Calculated properties

At the DFT (r2SCAN) level, lithium copper niobium sulfide (LiCu2NbS4) in I-4 shows a volume of 19.4 Å3/atom.
According to DFT (PBEsol), zirconium platinum silicide (ZrPtSi2) in Pmc2_1 has a volume of 16.2 Å3/atom.
According to DFT-LDA, L12 Ni3Sn has a volume of 12.0 Å3/atom. Experiment gives it a volume of 13.03 Å³/atom (diffraction).
At the DFT (PBEsol) level, tungsten molybdenum silicide (WMoSi4) in P2 ((100) plane strained biaxially by +0.5%) shows a volume of 13.4 Å3/atom.
According to DFT (PBEsol), WMoN in I-4m2 has a volume of 11.8 Å3/atom.
According to r²SCAN+rVV10, NiCN2 in R-3m has a volume of 9.7 Å3/atom. In the lab, NiCN2 (P63/mmc) shows a volume of 9.98 Å³/atom (293 K, diffraction).
At the DFT (r2SCAN) level, Na2GeS3 in P2_1/c shows a volume of 23.5 Å3/atom.
At the r²SCAN+rVV10 level, NiFeO2(OH)2 in P1 shows a volume of 7.7 Å3/atom.